InLa₂MgN in No. 123 / r²SCAN / Mg–N nearest-neighbor distance: 2.26 Å / La–N nearest-neighbor distance: 2.58 Å / La–In nearest-neighbor distance: 3.43 Å
MoNa₃O₆Sr₂ in No. 12 / r²SCAN+U / energy offset ΔE to the next same-spin valence band: 1.75 eV
Cu₂MgSe₃SiTe in No. 8, electrons in the conduction band / r²SCAN+SOC / thermoelectric power at 600 K and a carrier density of 1e+18 cm⁻³: -371 μV K⁻¹ / thermoelectric power at 600 K and a carrier density of 1e+19 cm⁻³: -192 μV K⁻¹ / thermoelectric power at 600 K and a carrier density of 1e+20 cm⁻³: -100 μV K⁻¹
cadmium sulphide in No. 136 / GAM / average volume per atom: 28.3 Å³/atom; vs experiment: CdS (F-43m): volume 24.81 Å³/atom (diffraction)
Br₅Cs₂IZr in No. 107 / SevenNet-l3i5 (machine-learned potential) / lowest zone-center optical phonon frequency (negative if imaginary): 19.99 cm⁻¹
ClCuLaO₇Ta₂ in No. 123 / HSE06 / calculated band gap E_g: 2.80 eV
CF on Bi2Se3 / HSE06 with r²SCAN's spin-orbit shift / calculated E_g(CF): 4.91 eV
HfO2 in Pca21, La on Hf's site next to Si on Hf's site / HSE06 (remark: the host may rearrange around La_Hf–Si_Hf(+2); the host may rearrange around La_Hf(+2)) / association energy for Fermi level at the host's own trapped hole's level (positive means attraction): 0.42 eV
Fe₂MgP₂ in No. 139 / r²SCAN / density of states at the Fermi level: 0.23 per eV per atom
AlCuSSe in No. 24 / r²SCAN / Al NQCC (absolute value): 0.910 MHz / highest-frequency Al NQR line: 0.260 MHz / zz component of the Se electric-field-gradient tensor in its principal axis system: 9.39 ×10²¹ V/m² / EFG asymmetry (Se): 0.91 / zz component of the S electric-field-gradient tensor in its principal axis system: -4.65 ×10²¹ V/m² / EFG asymmetry (S): 0.64
GaHf₄Se₈ in No. 166 / r²SCAN+rVV10 / average atomic basin volume of gallium from Bader analysis: 18.9 Å3 / average atomic basin volume of hafnium from Bader analysis: 13.3 Å3 / average atomic basin volume of selenium from Bader analysis: 32.6 Å3
MgIn4Sn4 in I4/mmm / r²SCAN / spectral reflectance R(λ) at 450 nm: 87 % / spectral reflectance R(λ) at 550 nm: 85 % / spectral reflectance R(λ) at 633 nm: 85 % / spectral reflectance R(λ) at 650 nm: 85 %
MgAgAs-type LuNiSb / r²SCAN / Lu–Ni nearest-neighbor distance: 2.70 Å / Ni–Sb nearest-neighbor distance: 2.70 Å
CaCd2ZnTe4 in R3m / LDA / lowest zone-center optical phonon frequency (negative if imaginary): 10.72 cm⁻¹
CuMnO₂ in No. 2, uniaxial strain ε = +1% along [100] / vdW-DF2 / hole effective mass m_h* harmonically averaged over directions: 1.841 m_0 / highest spin magnetic moment among all atomic sites: 3.491 Bohr magnetons; vs experiment: unstrained CuMnO2 (triclinic, magnetically ordered, P-1): ordered moment 3.05 μB (powder, for Mn, earlier neutron diffraction)
Cs₂Ge₃O₉Sn in No. 176, for T = 300 K / r²SCAN / phonon frequency at which cumulative κ_lat reaches 50% of the total: 39 cm⁻¹ / phonon frequency at which cumulative κ_lat reaches 90% of the total: 186 cm⁻¹
In₂N₄ScY in No. 12 / HSE06 / calculated minimum direct energy gap: 3.138 eV
Sc2InSn in P4/mmm / r²SCAN / total magnetic moment per atom: 0.00 μ_B/atom
AgAlZn in No. 156 / r²SCAN / spectral reflectance R(λ) at 450 nm: 81 % / spectral reflectance R(λ) at 550 nm: 79 % / spectral reflectance R(λ) at 633 nm: 80 % / spectral reflectance R(λ) at 650 nm: 80 %
CrF₄Sn in No. 15 / r²SCAN+U / Néel temperature: 9.0 K / magnetic transition temperature (MFA): 13 K / Curie-Weiss temperature θ_CW: 7.1 K / energy width of the spin-wave spectrum: 3.1 meV / spin-wave velocity along the fastest direction: 0.41 km/s / lowest spin-wave speed c_min: 0.26 km/s
F₆PdRb₃ in No. 14 / HSE06 / calculated direct band gap: 3.03 eV
zinc diarsenide in No. 14, holes / HSE06+SOC / peak τ-scaled power factor σS²/τ at 300 K: 8.7 ×10¹⁰ W/(m K² s) / peak τ-scaled power factor σS²/τ at 600 K: 20 ×10¹⁰ W/(m K² s) / peak τ-scaled power factor σS²/τ at 900 K: 31 ×10¹⁰ W/(m K² s)
FFeO₄Se in No. 2 / r²SCAN+U / F_vib(50 K): 72 meV atom⁻¹ / F_vib(100 K): 70 meV atom⁻¹ / F_vib(200 K): 60 meV atom⁻¹ / F_vib(298 K): 44 meV atom⁻¹ / F_vib(600 K): -43 meV atom⁻¹ / F_vib(1000 K): -212 meV atom⁻¹
rhombohedral LAO, Si–vacancy defect pair (SiAl–VLa) / HSE06 / association energy for Si_Al⁺¹ + V_La⁻² → (Si_Al–V_La)⁻¹ (positive means attraction): 0.25 eV / association energy for Si_Al⁺¹ + V_La⁻³ → (Si_Al–V_La)⁻² (positive means attraction): 0.34 eV
Zr3Pd4Bi2Sb2 in I-42m, (001) surface, ending in half a plane of ZrBi2 over 2 Pd, from the bulk band edges / r²SCAN / E_vac − E_CBM: 3.77 eV
Fe(NH₃)₂C₂O₄ in No. 15 / HSE06 / calculated band gap E_g: 2.71 eV
wurtzite-stannite Ag₂HgSe₄Sn, uniaxial strain ε = +1% along [010] / HSE06 / calculated band gap E_g: 0.46 eV
MgMnMo₂N₄ in No. 13, for T = 300 K / r²SCAN / Λ_median of heat-carrying phonons: 31 nm / median speed of heat-carrying phonons: 4.1 km/s / median lifetime of heat-carrying phonons: 7.2 ps
Cl₆CsPuZn in No. 149 / r²SCAN+U / energy separation between the spin-up and spin-down valence band maxima: 1.77 eV / fully spin-polarised energy range at the bottom of the conduction band: 1.36 eV
BaAlF5 in P212121 / r²SCAN / position of the strongest Raman peak: 492 cm⁻¹ / Raman peak area percent (strongest line): 19 / absolute Raman efficiency of the dominant peak: 5.3 ×10⁻⁹ per cm per sr / sum of the scattering efficiencies of all Raman lines: 27 ×10⁻⁹ per cm per sr / directionally averaged high-frequency permittivity: 2.21
MgRb₂Se₄Sn in No. 121 / r²SCAN+rVV10 shifted to the HSE06 gap / ordinary-ray index of refraction at a wavelength of 589 nm: 2.31 / refractive index for 589 nm light polarised parallel to the c-axis: 2.49
GeInO₆W in No. 102 / r²SCAN+U shifted to the HSE06 gap / calculated energy difference ΔE (absorption onset minus band gap): 0.65 eV / E_onset (direct absorption, α = 10/μm): 3.38 eV / absorption coefficient at 589 nm from direct transitions: 0.00 per μm / photovoltaic efficiency limit of a 0.5 μm film from direct optical transitions: 7.6 %